Compound & Symmetry & System & Functional & Remark & Result & expt. \\
\hline
ZnCr(BO3)2 & R-3 & - & r2SCAN+U & - & electron eff. mass (ab plane) 1.2 m_0; effective mass of electrons along the crystallographic c axis 4.5 m_0 & - \\
Ni9Sn2Te & P4/mmm & - & DFT (r2SCAN) & - & lightness (L*) 82; CIELAB red-green coordinate a* 1; b* value 13; CIE 1976 a,b chroma 13 & - \\
ordered Mg0.25Zn0.5Cd0.25S0.5Se0.5 & Pm & - & MS-B86bl & - & cell volume per atom 23.9 A^3/atom & - \\
Mg4PdCu2 intermetallic & R-3m & - & DFT (r2SCAN) & - & elastic stiffness C11 111 GPa; elastic stiffness C12 57.0 GPa; elastic stiffness C13 40.8 GPa; elastic stiffness C33 101 GPa; elastic stiffness C44 34.0 GPa; elastic stiffness C14 -0.8 GPa & - \\
titanium ruthenium oxide TiRu3O8 & Immm & Co as a dilute alloying solute & DFT (r2SCAN) & it replaces Ti & enthalpy of solution at saturation 0.22 eV; misfit volume ΔV -5.1 Å³ per solute atom; magnetic moment of the solute atom 0.1 Bohr magnetons & - \\
SrCa7Mn7TiO21 & P1 & - & r2SCAN+U & - & n(Mn 3d) per atom summed over filled states 4.9; occupied Mn 3d band centre relative to EF -4.36 eV; n(Ti 3d) per atom summed over filled states 2.1; occupied Ti 3d band centre relative to EF -4.41 eV; n(O 2p) per atom summed over filled states 5.2; occupied O 2p band centre relative to EF -3.58 eV & - \\
Sr2Au intermetallic & Pnnm & - & DFT (r2SCAN) & - & Vzz at the Sr nucleus 4.97 ×10²¹ V/m²; Sr quadrupolar asymmetry parameter ηQ 0.82; magnitude of e²qQ/h at the Sr site 36.7 MHz; highest Sr NQR frequency 5.76 MHz & - \\
TaFeCoPt & Pmmm & - & DFT (r2SCAN) & - & E_f -0.30 eV per atom & - \\
La2Pd3Al5 intermetallic & Ibam & - & DFT (r2SCAN) & - & nearest-neighbour Pd–Al distance 2.54 angstrom; nearest-neighbour La–Pd distance 3.19 angstrom & - \\
bismuth tin oxide Bi12SnO20 & I23 & neutral tin-site vacancy (V_Sn), Sn-rich chemical potentials & DFT (r2SCAN) & - & formation energy before relaxation 10.25 eV; change in total magnetic moment 2 Bohr magnetons & - \\
Ca3SnSe4 & Cmmm & - & DFT (PBEsol) & - & B0 53 GPa & - \\
TaTiCo2 intermetallic & P4/mmm & 1:1 superlattice & MACE-MPA-0 (machine-learned potential) & - & cell volume per atom 13.9 A^3/atom & - \\
MnRh3Zn3 & R-3m & - & r2SCAN + spin-orbit coupling & - & μ_orb of Rh (spins ∥ c) -0.011 Bohr magnetons; m_orb(Rh) for M ∥ a -0.007 Bohr magnetons & - \\
monoclinic ZrO2 & P21/c & C on O's site next to Ge on Zr's site & hybrid DFT (HSE06) & - & (4+/2+) transition level above the valence band 2.50 eV; (4+/2+) transition level below the conduction band 2.70 eV; (2+/2−) transition level above the valence band 3.32 eV; (2+/2−) transition level below the conduction band 1.88 eV & - \\
HfO2 & Pca21 & La on Hf's site next to a vacancy of O & hybrid DFT (HSE06) & - & binding energy of the complex (La_Hf^0 + V_O^2+ → (La_Hf–V_O)^2+, isolated defects minus complex) 0.96 eV; binding energy of the complex (La_Hf^- + V_O^2+ → (La_Hf–V_O)^+, isolated defects minus complex) 1.31 eV; binding energy of the complex (La_Hf^- + V_O^+ → (La_Hf–V_O)^0, isolated defects minus complex) 1.09 eV; binding energy of the complex (La_Hf^- + V_O^0 → (La_Hf–V_O)^-, isolated defects minus complex) 0.36 eV & - \\
potassium barium protactinium oxide KBaPaO4 & I4mm & - & DFT (r2SCAN) & - & energy spacing of the two uppermost valence bands 0.19 eV & - \\
LaAu2Al4Ge & P4/nmm & - & DFT (r2SCAN) & - & average volume of lanthanum atoms by Bader partitioning 22.4 Å³; average volume of gold atoms by Bader partitioning 35.6 Å³; average volume of aluminum atoms by Bader partitioning 8.5 Å³; average volume of germanium atoms by Bader partitioning 28.5 Å³ & - \\
hexagonal Sm(0001)/trigonal CdAs2O6(10-11) & - & - & r2SCAN+rVV10 & this method failed a lab check: work of separation & interfacial work of separation 6.48 J m⁻² & - \\
NbPt2S3Se3 & Cm & - & rVV10 & - & lowest ω_opt(Γ) (< 0 if imaginary) 62.35 cm^-1 & - \\
molybdenum oxide MoO3 & Cmcm & - & DFT (r2SCAN) & - & E_f -2.06 eV per atom & MoO3 (Pnma): formation enthalpy -745.3 kJ/mol (298 K, Kubaschewski thermochemical tables) \\
Y4SiPS2 & P2/m & - & DFT (r2SCAN) & - & real part ε1 of the complex permittivity for 633 nm light 4.8; dielectric loss factor ε″ at 633 nm wavelength 7.9 & - \\
Na2Cu4S3 & C2/m & Cl on S's site, site 4i at 0.34 0 0.89, in the growth that favours it most & r2SCAN with HSE06 band edges & further charges may be stable & defect formation energy E^f for a mid-gap Fermi level 1.58 eV & - \\
Li8Al intermetallic & I4/mmm & with the lattice vectors of Ag8Al & PBEsol+D3(BJ) & doubtful & electronic density of states near the Fermi level (within about 0.2 eV) 0.387 states/eV per atom & - \\
Ti2Ta2Mo & C2/m & - & DFT (r2SCAN) & - & lightness (L*) 78; CIELAB red-green coordinate a* 2; b* value 2; CIE 1976 a,b chroma 3 & - \\